Computed values

Compound; Space group; Case; Functional; Remark; Result; measured
GaP0.125As0.875/In0.3125Al0.6875As0.3125P0.6875 heterostructure (substrate: GaAs(001)); -; -; HSE06+SOC; -; "barrier height for holes going from GaP0.125As0.875 to In0.3125Al0.6875As0.3125P0.6875 0.651 eV; calculated energy gap of GaP0.125As0.875 1.401 eV; calculated energy gap of In0.3125Al0.6875As0.3125P0.6875 2.042 eV"; -
Hf3SiO8; P-43m; electrons; HSE06+SOC; -; "thermoelectric power (TEP) at 900 K with doping of 1e+18 per cubic centimetre -790 μV K⁻¹; thermoelectric power (TEP) at 900 K with doping of 1e+19 per cubic centimetre -592 μV K⁻¹; thermoelectric power (TEP) at 900 K with doping of 1e+20 per cubic centimetre -394 μV K⁻¹; thermoelectric power (TEP) at 900 K with doping of 1e+21 per cubic centimetre -202 μV K⁻¹"; -
Ti1 W3; Fm-3m, No. 225; -; r2SCAN; -; "mass per unit volume 15.77 g cm⁻³; energy above the convex hull of competing phases 35 meV per atom; crystal binding energy relative to isolated atoms 7.19 eV/atom; total DOS at the Fermi energy 0.78 per eV per atom"; -
Ce1 Pt1; Cmcm, No. 63; -; rev-vdW-DF2; -; V/N 23.2 Å^3/atom; volume = 23.78 Å³/atom (diffraction)
Ba1 N3 Tc1; Cmcm, No. 63; -; HSE06; -; calculated band gap Eg 0.00 eV; -
Co1 Ir1 La8 Pt2; P2/m, No. 10; -; r2SCAN; -; "La 5d PDOS at EF (states/eV/La atom) 0.75; La 4f PDOS at EF (states/eV/La atom) 0.073; Co 3d PDOS at EF (states/eV/Co atom) 0.21; Ir 5d PDOS at EF (states/eV/Ir atom) 0.094; Pt 5d PDOS at EF (states/eV/Pt atom) 0.078"; -
As1 Ge2 P3 Zn2; C2, No. 5; P on the As site (P_As), at the chemical potential limit most favorable to the defect; r2SCAN with HSE06 band edges; -; formation energy E_f of the defect with charge 0 for a Fermi level at the top of the valence band -0.04 eV; -
hexagonal GdInO3(10-10) covered by cubic PbSe(100); -; -; r2SCAN+rVV10; -; "ideal work of separation (W_sep) 1.20 J m⁻²; d_min (film–substrate) 2.34 angstrom; interface dipole 0.87 eV"; -
Ac3 O8 Pu1 Rb3; R-3m, No. 166; -; r2SCAN shifted to the HSE06 gap; -; "RI (long-wavelength limit) 1.78; electronic contribution to the dielectric constant 3.16; refractive index at 589 nm 1.81; birefringence Δn at long wavelengths 0.104; Δn(589 nm) 0.116; Abbe number 37"; -
Ca3 O8 Ta2; Cmce, No. 64; -; r2SCAN; -; "energy above the hull (EAH) 95 meV per atom; crystal binding energy relative to isolated atoms 6.69 eV/atom; mass per unit volume 5.13 g cm⁻³; formation enthalpy with spin-orbit coupling -3.240 eV/atom"; -
Cd1 Cl6 Fe1 K2; P-1, No. 2; -; r2SCAN+U+rVV10; -; "Cl 3p electron count per atom (filled states) 5.7; occupied Cl 3p band center relative to the valence band maximum -2.30 eV"; -
2H-WSe2; P63/mmc, No. 194; under +1.2% shear between [11-20] and [1-100]; r2SCAN+D3(BJ); -; lowest zone-centre optic mode frequency (negative when imaginary) 22.20 cm⁻¹; -
Ga2 O3; Pbcn, No. 60; Mg substituting for Ga (Mg_Ga), at the chemical potential limit most favorable to the defect; r2SCAN with HSE06 band edges; further charges may be stable; formation energy (EF = Eg/2) 1.44 eV; -
ZrRu–BeTe(110) interface; -; -; r2SCAN with HSE06 band edges; this method failed its lab check; "Schottky barrier height for electrons 1.33 eV; Schottky barrier height for holes 1.07 eV"; -
Br8 Fe2 Li1 Tl1; C2/m, No. 12; -; HSE06; -; "magnitude of the largest Fe magnetic moment within atomic spheres 3.92 μB; magnitude of the largest Br magnetic moment within atomic spheres 0.14 μB"; -
Ge1 O1 Sc1(102) surface; P4/nmm, No. 129; -; r2SCAN; -; surface energy γ 0.99 J m⁻²; -
Ir2 Mg1 Sc3; -; (110)-oriented film, thickness: approx. 9 Å, indexing: ordered cell; PBEsol; doubtful; near-Fermi-level density of states (DOS, window half-width ≈ 0.2 eV) 0.842 states/eV per atom; -
interstitial O at the PtSi(110)/Si(111) interface; -; 1.3×10¹⁴ atoms/cm²; HSE06; "another sort of site lies lower; a lone dopant may differ; an idealized interface; the same calculation in r2SCAN failed its lab check"; "Schottky barrier height for electrons 0.48 eV; p-type SBH 0.67 eV"; -
Al0.82Sr0.13Zr0.05O1.46 glass; -; -; r2SCAN+rVV10; a learned potential made the glass; "k_min(300 K) in the Cahill-Pohl model 1.2 W/(m K); Cahill-Pohl lower limit to the thermal conductivity at high T 1.5 W/(m K); longitudinal elastic wave speed 6.72 km/s; transverse sound velocity 3.59 km/s"; -
Bi3 S1 Y4(01-18) surface; R-3m, No. 166; -; r2SCAN; -; molecular H2 adsorption energy (DFT, r2SCAN) -0.20 eV; -
Br3 Cl1 H2 Sc2; P3m1, No. 156; -; HSE06+D3; -; "calculated largest energy gap near the Fermi level 3.783 eV; calculated HOMO-LUMO energy gap ΔEHL 3.783 eV"; -
rutile PbO2; -; -; r2SCAN+SOC; The undoped crystal's own electrons and holes change the coefficient by 10 μV/K or more up to 10²⁰ per cm³ at 300 K, up to 10²¹ at 600 K and up to 10²¹ at 900 K, and the second set's often at heavier doping and lower temperature too. Those values, of which some even have their sign reversed, hang on the overlap, and on giving electrons and holes the same relaxation time. r2SCAN can close a real gap; "intrinsic carrier conc. (T = 300 K) 5.8e+19 cm^-3; intrinsic carrier conc. (T = 600 K) 1.1e+20 cm^-3; intrinsic carrier conc. (T = 900 K) 1.7e+20 cm^-3"; -
Gd2ZnTiO6; P21/c; -; HSE06; -; calculated lowest direct bandgap 4.80 eV; band gap = 3.8 eV (powder, diffuse reflectance)
Hf6CN5; Cmmm; (010) surface, 13.6 Å film; r2SCAN; -; calculated band gap Eg 0.00 eV; -
orthorhombic BaF2(011) surface; Pnma, No. 62; terminated by F over F and Ba, from the bulk band edges; HSE06; -; surface ionisation energy 8.93 eV; -
Al2 Mg1 Se3 Te1; P1, No. 1; -; r2SCAN and r2SCAN+rVV10; signs depend on the cell's orientation; "Pockels coefficient r31 -0.58 pm/V; Pockels coefficient r51 0.37 pm/V; Pockels coefficient r42 -0.34 pm/V; Pockels coefficient r13 0.30 pm/V; Pockels coefficient r33 -0.28 pm/V; Pockels coefficient r32 0.22 pm/V"; -
Ag4Au3Sn2; C2/m; -; r2SCAN; -; DOS(EF) (with SOC) 0.29 per eV per atom; -
scheelite LuVO4; -; under an applied pressure of 5 GPa; r2SCAN; -; lowest zone-centre optic mode frequency (negative when imaginary) 119.1 cm⁻¹; -
Ga3 La3 Zn2; Cmcm, No. 63; -; r2SCAN; -; calculated band gap Eg 0.00 eV; -
Ag2 Pd6 Pt1; C2/m, No. 12; -; r2SCAN; -; "elastic shear modulus 47.2 GPa; elastic modulus (E) 129 GPa; Poisson's ratio (μ) 0.37; mass per unit volume 12.5 g cm⁻³; modulus of hydrostatic compression 165 GPa; A^U 2.0"; -
Ir3 Sn7(100) surface; Im-3m, No. 229; terminated by 2 Sn (out of IrSn4) over 2 Sn; r2SCAN; -; workfunction 4.46 eV; -
In2 La2 Ni15; R-3m, No. 166; -; r2SCAN; -; magnetic moment 0.32 μB per atom; -